Simulation summary

## Ag3TaSe2S2 in Cmm2
r2SCAN+rVV10 and r2SCAN results
max. longitudinal piezo coefficient e: 0.06 C/m2
maximum longitudinal piezoelectric coefficient d33*: 4.2 pC/N
highest piezoelectric d constant for shear deformation: 7.9 pC/N
hydrostatic piezoelectric strain coefficient (magnitude): 0.1 pC/N
maximum longitudinal piezoelectric voltage coefficient: 89.4 mV m/N
max. thickness-mode k²: 0.2 %

## YPt3B in P4mm
r²SCAN results
real permittivity ε′ at 633 nm: -0.66
ε″(633 nm): 37

## BaSrMgNbO6 in F-43m
r²SCAN results
m(Nb): -0.04 Bohr magnetons
m(O): 0.17 Bohr magnetons

## Ba2GeTe2Se2 in P21/m, F on Te's site, site 2e at 0.61 0.25 0.91, in the growth that favours it most
r2SCAN+rVV10 with HSE06 band edges results
energy of defect formation with the Fermi level at the gap centre: 1.46 eV

## Ga (010)/HfO2 (001) (tetragonal zirconia structure) interface
r2SCAN+rVV10 with HSE06 band edges results
barrier height ΦBn: 1.67 eV

## RuCu7 in Fm-3m
GFN1-xTB (tight binding) results
softest optical mode frequency at q = 0 (negative if unstable): 69.11 cm-1

## HfMnPt2 in I4/mmm
r²SCAN results
crystal density: 15.97 g/cm^3
⟨dNN⟩: 2.818 Å
a-axis length: 4.090 Å
cell length c: 7.753 Å
⟨dNN⟩ (Hf site, 12-fold coordination): 2.842 Å

## Zr3Pd4Sb4 in Pm
r²SCAN results
average QTAIM atomic volume of Zr: 15.4 Å³
average QTAIM atomic volume of Pd: 20.0 Å³
average QTAIM atomic volume of Sb: 26.3 Å³

## aluminium selenide in Cc
HSE results
calculated energy gap: 2.90 eV
expt.: band gap 3.1 eV

## Ba2CrTaO6 in P63/mmc
r2SCAN+U results
F_vib(50 K): 60 meV per atom
F_vib(100 K): 58 meV per atom
F_vib(200 K): 47 meV per atom
F_vib(298 K): 28 meV per atom
F_vib(600 K): -67 meV per atom
F_vib(1000 K): -249 meV per atom

## FeAs2O4 in P42/mbc
r2SCAN+U results
2p-projected electron count per O site in the occupied bands: 4.9
barycentre of the filled part of the O 2p band referenced to the valence band edge Ev: -4.57 eV

## La2S3 in Pnma
B3LYP results
calculated minimum direct band gap: 2.38 eV
expt.: La2S3 (γ, Th3P4-defect structure, I-43d): optical gap 2.9 eV

## Y3Se in P-6m2
r2SCAN+rVV10 results
density of states at the Fermi energy: 0.64 per eV per atom

## cuprite (copper(I) oxide), Zn_{Cu}–H_{i} pair
HSE results
pairing energy (Fermi energy at the valence band edge, isolated defects minus complex): -0.33 eV
pairing energy (Fermi energy at mid-gap, isolated defects minus complex): 0.70 eV
pairing energy (neutral pair from neutral constituents, isolated defects minus complex): 1.06 eV

## C10H10ClFN2OS in P-1
r2SCAN+rVV10 results
hole mass 2° off the a-axis: 13 m0
effective mass of holes in a direction inclined at 3° to [01−1]: 41 m0

## Pd3S2 in R32
r²SCAN results
atomic volume: 17.2 A^3/atom

## cobalt arsenic sulfide in Pmn21, electrons in the conduction band
HSE06+SOC results
Seebeck coefficient α for a doping density of 1e+18/cm³ at 900 K: -153 μV/K
Seebeck coefficient α for a doping density of 1e+19/cm³ at 900 K: -514 μV/K
Seebeck coefficient α for a doping density of 1e+20/cm³ at 900 K: -343 μV/K
Seebeck coefficient α for a doping density of 1e+21/cm³ at 900 K: -190 μV/K

## PbxZn1−xSe (x = 0.756) in Fm-3m, substitutionally disordered alloy
HSE results
remark: The cell didn't keep the structure that is given, since its atoms moved up to 1.0 Å from their sites, so its values are those of a distorted form
calculated energy gap: 1.42 eV

## beryllium telluride in F-43m, on the r2SCAN structure
CAM-B3LYP results
calculated energy gap: 5.44 eV
expt.: band gap 2.8 eV

## Cu2Ag3Zn4 in C2/m
r²SCAN results
modulus of elasticity in shear: 29.6 GPa
Young's modulus of elasticity: 81.8 GPa
Poisson ratio: 0.38
crystal density: 9.11 g/cm^3
bulk modulus (K): 114 GPa
universal anisotropy index A^U: 13

## tetragonal MoO2 (101) on a monoclinic Nb2O5 (100) substrate
r2SCAN+rVV10 results
minimum atom–atom distance between film and substrate: 2.06 Å
dipole potential step across the interface: -1.84 eV

## Sr2ScAlS5 in Cmc21, at 300 K
r²SCAN results
intragranular κ_lat along the a axis (grain size 100 nm): 3.5 W/m·K
lattice thermal conductivity κL of an individual 100 nm crystallite along the b axis: 0.94 W/m·K
lattice thermal conductivity κL of an individual 100 nm crystallite along the c axis: 1.1 W/m·K

## copper metavanadate in P-1
r²SCAN results
softest optical mode frequency at q = 0 (negative if unstable): 104.0 cm-1

## InGa4Sn2 in C2/c
r²SCAN results
5s-projected local density of states at the Fermi level per eV per indium atom: 0.092
5p-projected local density of states at the Fermi level per eV per indium atom: 0.22
4s-projected local density of states at the Fermi level per eV per gallium atom: 0.031
4p-projected local density of states at the Fermi level per eV per gallium atom: 0.22
5s-projected local density of states at the Fermi level per eV per tin atom: 0.037
5p-projected local density of states at the Fermi level per eV per tin atom: 0.26

## Cs8CmO6 in P-1
r2SCAN+rVV10 shifted to the HSE06 gap results
calculated absorption onset relative to the band gap: 0.08 eV
absorption threshold for vertical transitions at α = 10 μm⁻¹: 3.67 eV
α at 589 nm (direct transitions only): 1.3 per μm
theoretical maximum power conversion efficiency of a 0.5 μm thick solar cell from direct absorption: 16.3 %

## KBa3Ga5Se10Cl2 in P1
r2SCAN+rVV10 results
crystal density: 4.75 g/cm^3
ΔE vs. competing phases: 0 meV per atom
cohesion energy: 3.98 eV atom⁻¹

## SrLaCo in Cmcm
vdW-DF results
electronic DOS in a window of about ±0.2 eV centered on the Fermi energy: 1.117 states/eV per atom

## germanium(II) oxide in P212121, at 300 K
r²SCAN results
cubic-to-harmonic force ratio in percent at classical thermal displacements: 18
four-phonon scattering as a percentage of all scattering of heat-carrying phonons: 6
tunnelling contribution as a percentage of thermal conductivity: 9

## Ru2HfSi in Fm-3m, V_{Hf} center, in the growth that favours it most
r2SCAN with HSE06 band edges results
remark: further charges may be stable
energy of defect formation with the Fermi level at the gap centre: 0.23 eV

## CoGaSn2Te in P4/mmm
r²SCAN results
Fermi-level DOS including spin-orbit effects: 0.13 per eV per atom

## Bi2Si2O7 in C2/m, at 3 GPa
Hartree-Fock results
calculated energy gap: 10.21 eV

## Cs2SiSb2 in C2/c
r2SCAN+rVV10 results
atomic volume: 40.9 A^3/atom